First-principles data

formula	symmetry	case	functional	remark	result	measured
BaRhSn3	I4mm	-	r2SCAN	-	ω_p 3.64 eV; root-mean-square Fermi velocity 6.03 ×10⁵ m/s; resistivity–mean free path product (ρλ) 23.8 ×10⁻¹⁶ Ω m²; ω_p,min 3.40 eV; maximum Drude plasma frequency 4.06 eV; resistivity–mean free path product along the best axis 19.1 ×10⁻¹⁶ Ω m²	-
Mo₃Pt₃Co₂	Pmm2	-	BLYP	-	calculated band-gap energy 0.00 eV	-
PtZn₂Si	I4̄2d	-	r2SCANh	-	net magnetization 0.00 μB/atom	-
Ag2CrO4	I-42m	-	r2SCAN	-	electric field gradient (EFG) V_zz at oxygen nuclei -3.64 ×10²¹ V/m²; quadrupole asymmetry parameter for oxygen 0.45; O quadrupolar coupling constant C_Q (absolute value) 2.25 MHz; highest zero-field quadrupole resonance frequency of the O nuclei 0.652 MHz	-
Sr₂Ag₃Ga	Pmm2	-	r2SCAN	-	D(E_F) 0.70 per eV per atom	-
Co₂Si₃	P4̄c2	-	r2SCAN	-	cell volume per atom 11.9 Å³/atom	-
AgCu3Zn4	P4/mmm	+1.5% uniaxial strain along [001]	r2SCAN	doubtful: the k-mesh, or the interpolation on it, may be too coarse	strain energy E_s 0.486 meV per atom; σ (uniaxial, tension positive) 0.552 GPa	-
Nb5Au2	I4/mmm	-	r2SCAN	-	cell volume per atom 17.9 Å³/atom	-
PtSSe on Mo0.25W0.75Te2	-	-	r2SCAN+rVV10 with HSE06 band edges	this method failed a lab check: barrier for holes	valence band lineup (Mo₀.₂₅W₀.₇₅Te₂ measured from PtSSe) 1.15 eV	-
RbCu₂I₃	Cmcm	-	a symmetry test for polarity (on r2SCAN+rVV10's structure)	-	ideal polarisation reversal field 0 MV/cm	-
KSnS₄	P2₁/c	-	r2SCAN+rVV10	-	elastic stiffness C11 37.3 GPa; elastic stiffness C12 17.2 GPa; elastic stiffness C13 15.2 GPa; elastic stiffness C22 71.2 GPa; elastic stiffness C23 16.7 GPa; elastic stiffness C33 24.9 GPa	-
L12 TaRh₃	Pm3̄m	[110] axis strained uniaxially by -2.4%	HSE06	-	cell volume per atom 14.1 Å³/atom	unstrained TaRh3 (Pm-3m): volume 14.38 Å³/atom (diffraction)